Computed values

| Formula | Symmetry | Method | Bulk modulus [GPa] | experimental value |
|---|---|---|---|---|
| SrCaPt | #62 | r2SCAN | 45 | - |
| CuGePS | #160 | PET-OMAD-S (machine-learned potential) | 85 | - |
| Ti10Ge3As3 | #189 | LDA | 150 | - |
| TaMo3B2C2 | #38 | r2SCAN | 331 | - |
| YTi2TaO8 | #12 | r2SCAN | 148 | - |
| alpha-SrSiO3 | #15 | r2SCAN | 80 | SrSiO3 (Pm-3m): bulk modulus = 211 GPa (diamond-anvil cell P-V data) |
| Pd3Pt12Ga | P4/mmm | r2SCAN | 247 | - |
| SrPdGaSi2 | I-4m2 | r2SCAN | 90 | - |